First-principles data

At the HSE06+SOC level, holes in tetragonal aluminium sulphide shows an absolute Seebeck coefficient S(T = 900 K) at doping level N = 1e+18 cm⁻³ of 698 μV K⁻¹, an absolute Seebeck coefficient S(T = 900 K) at doping level N = 1e+19 cm⁻³ of 499 μV K⁻¹, an absolute Seebeck coefficient S(T = 900 K) at doping level N = 1e+20 cm⁻³ of 299 μV K⁻¹ and an absolute Seebeck coefficient S(T = 900 K) at doping level N = 1e+21 cm⁻³ of 89 μV K⁻¹. At the r2SCAN meta-GGA level, the Si_C-Nᵢ complex in 4H-carborundum (remark: Si_C–N_i(+3) can rearrange into a lower defect; Si_C–N_i can rearrange into a lower defect; N_i can rearrange into a lower defect) shows a binding energy Eb (> 0 is attractive) for Si_C⁺¹ + Nᵢ⁺² ⇌ (Si_C–Nᵢ)⁺³ of 2.67 eV. According to r²SCAN with HSE06 band edges, C_P in Ca4 Ge1 P4 in P4₂/nmc (under the most favorable growth conditions for the defect) (remark: further charges may be stable) has a defect formation energy at mid-gap of 3.08 eV. At the r²SCAN+U shifted to the HSE06 gap level, Fe1 Li2 Mg2 Mn1 O16 P4 in P1 shows a principal refractive index at 589 nm (24° from a) of 1.71, a n(589 nm) at 8° from the b axis of 1.74 and a RI at 589 nm (24° from the c axis) of 1.80. At the r2SCAN meta-GGA level, half-Heusler TiCoAs (T = 600 K) shows a wavenumber below which vibrational modes carry 50% of the heat current of 135 cm^-1 and a wavenumber below which vibrational modes carry 90% of the heat current of 229 cm^-1. At the r2SCAN meta-GGA level, AmOS in Cmce shows a S quadrupolar coupling constant CQ (absolute value) of 41.2 MHz and a max. NQR freq. (S) of 20.6 MHz. According to r²SCAN+rVV10, P1 Te2 Y3 in P3̄m1 has a C11 of 130 GPa, a C12 of 35.7 GPa, a C13 of 55.4 GPa, a C33 of 107 GPa, a C44 of 59.6 GPa and a C14 of 23.4 GPa. According to RPBE, the (101̄2) intermetallic HfZrAg₂Ga₂ surface in P6̄m2 has a ΔE_N (RPBE) of -1.90 eV. At the HSE06 hybrid DFT level, Hf on Al's site next to N on O's site in rhombohedral LaAlO3 in R-3c shows a binding energy Eb (> 0 is attractive) for Hf_Al⁺¹ + N_O⁺¹ ⇌ (Hf_Al–N_O)⁺² of 0.02 eV and a binding energy Eb (> 0 is attractive) for Hf_Al⁺¹ + N_O⁻¹ ⇌ (Hf_Al–N_O)⁰ of 0.44 eV. At the r2SCAN meta-GGA level, Ba4 Mg1 N6 Si2 in Fddd (T = 300 K) shows a median mean free path of heat carriers of 6.5 nm, a median heat-carrier speed of 2.6 km/s and a κ-weighted median phonon relaxation time of 3.4 ps. According to r2SCAN meta-GGA, HfSeH2 in Pmn21 (+1% uniaxial strain along [100]) has a min. optical phonon freq. at Γ (imag. as negative) of 70.29 cm^-1. According to r²SCAN shifted to the HSE06 gap, K2Be2Si3O9 in P21/c has a lowest photon energy with direct absorption coefficient α_dir ≥ 1 μm⁻¹ of 7.65 eV, a calculated onset–gap separation (E_onset − E_gap) of 0.99 eV, a lowest photon energy with direct absorption coefficient α_dir ≥ 10 μm⁻¹ of 8.65 eV, a direct-transition absorption coefficient α(589 nm) of 0.00 per μm and a photovoltaic efficiency limit of a 0.5 μm film from direct optical transitions of 0.0 %. According to r²SCAN with HSE06's shift, Sb₂₅Si₆Te₆₉ glass (remark: a learned potential made the glass; this method failed a lab check: Tauc gap, between like materials) has a calculated E_Tauc of 0.774 eV. According to r2SCAN meta-GGA, the potassium barium protactinium oxide K₃Ba₂PaO₆ in C2/m has a volume per atom of 19.5 Å³/atom. According to r²SCAN+D3(BJ), V2MoTe6 in C2/m has a min. optical phonon freq. at Γ (imag. as negative) of 58.59 cm^-1. At the r²SCAN+rVV10 level, PaSnCl6 in R-3 shows a ΔE to next VB (same spin) of 1.81 eV and an energy distance to the opposite-spin VBM of 1.80 eV. At the r²SCAN+rVV10 level, the strontium lanthanum aluminum antimonide Sr₂LaAl₂Sb₄ in C2/m shows a 5p orbital population per Sb atom (occupied states) of 4.0 and a barycentre of the filled part of the Sb 5p band referenced to the Fermi energy of -3.16 eV. According to DFT (PBEsol), a (001)-oriented slab of intermetallic La₃Ag₂Al₄ (ca. 8 Å thick, in the ordered crystal's own setting) has an a of 4.681 angstrom, a unit cell dimension b of 11.15 angstrom, an average nearest-neighbor distance of 2.853 angstrom and a thickness t measured between outermost atomic centres of 5.630 angstrom. According to r2SCAN meta-GGA, anti-ThCr2Si2-type Gd₂BiO₂ (-2% biaxial strain parallel to (001)) has a near-Fermi-level density of states (DOS, window half-width ≈ 0.2 eV) of 0.121 states/eV per atom, a spin polarization near the Fermi level of -3.38 %, a maximum site-projected spin moment of 6.907 μ_B, a strain energy of 9.737 meV atom⁻¹ and a direction-averaged in-plane stress σip (positive for tension) of -3.862 GPa. According to r²SCAN with HSE06 band edges, Li_Mg in magnesium gallium fluoride MgGaF₅ in C222₁ (remark: further charges may be stable) has a zero-phonon transition energy for electron capture by the q = 0 defect of 5.20 eV, a relaxation energy for electron capture in charge state 0 of 2.19 eV, a ⟨ħω⟩ (e⁻ capture, initial q = 0) of 45 meV, a S (Huang–Rhys, lower bound) for e⁻ capture at q = 0 of 49.1, a classical NMP barrier (e⁻ capture, initial charge state 0) of 1.03 eV and a photoluminescence peak energy for radiative recombination of a conduction-band electron with the defect in charge state 0 of 3.01 eV. According to r2SCAN meta-GGA, BaAg6Al4 in P-6m2 has an ε2 at 0.5 eV excluding the intraband (Drude) term of 125, an ε2 at 0.75 eV excluding the intraband (Drude) term of 60, an ε2 at 1 eV excluding the intraband (Drude) term of 35, an ε2 at 1.25 eV excluding the intraband (Drude) term of 29, an ε2 at 1.5 eV excluding the intraband (Drude) term of 17 and an ε2 at 2 eV excluding the intraband (Drude) term of 12. According to r2SCAN meta-GGA, the iron tantalum oxide Fe₄Ta₂O₉ in P1̄ has a shear modulus of 51 GPa and a Young's modulus of elasticity of 139 GPa. At the r2SCAN meta-GGA level, TiMn5Al4 in P4/mmm shows a ⟨ε2^inter⟩ (800–2500 nm) of 25. According to r2SCAN meta-GGA, the calcium manganese iron carbide CaMnFeC₂ in I4̄m2 has a reflectance at a wavelength of 450 nm of 35 %, a reflectance at a wavelength of 550 nm of 35 %, a reflectance at a wavelength of 633 nm of 41 % and a reflectance at a wavelength of 650 nm of 42 %. According to r2SCAN meta-GGA, Y4Mg3Ag in P4/mmm has a Re εr at 633 nm wavelength of -3.1 and an imaginary permittivity ε″ at 633 nm of 16. According to r²SCAN+SOC, n-type conduction in C₆H₈AgN₃O₂ in P2₁ has an absolute Seebeck coefficient S(T = 900 K) at doping level N = 1e+18 cm⁻³ of -742 μV K⁻¹, an absolute Seebeck coefficient S(T = 900 K) at doping level N = 1e+19 cm⁻³ of -544 μV K⁻¹, an absolute Seebeck coefficient S(T = 900 K) at doping level N = 1e+20 cm⁻³ of -345 μV K⁻¹ and an absolute Seebeck coefficient S(T = 900 K) at doping level N = 1e+21 cm⁻³ of -144 μV K⁻¹. At the r2SCAN meta-GGA level, the 119Sn Mössbauer parameters of yttrium tin sulfide Y₆SnS₅ in C2/m shows a Sn Mössbauer isomer shift with respect to CaSnO₃ or SnO₂ of 1.90 mm/s and a Sn Mössbauer ΔEQ of -0.07 mm/s. According to r2SCAN meta-GGA, the tungsten iron boride W₂FeB₂ in P4/mbm has a bulk modulus B0 of 318 GPa. According to r²SCAN+rVV10, Ta3Ti3Ir2 in R32 has a ΔHf of -0.59 eV atom⁻¹. According to DFT (PBEsol), cadmium titanium oxide in Pnma has a volume per atom of 10.9 Å³/atom. Experiment gives CdTiO3 (Pna21) a volume of 11.03 Å³/atom (diffraction). According to r2SCAN meta-GGA, intermetallic Mg₂TiPd₃ in Cmmm has a plasma energy ħω_p of 4.50 eV, a Fermi velocity vF (rms) of 4.44 ×10⁵ m/s, a ρλ of 11.4 ×10⁻¹⁶ Ω m², a minimum plasma energy ħω_p of 4.24 eV, an ωp,max of 4.63 eV and a ρ0λ along the best axis of 10.6 ×10⁻¹⁶ Ω m². According to MS-B86bl, intermetallic TiZrCu₂ in P4mm has a ΔHf of -0.14 eV atom⁻¹.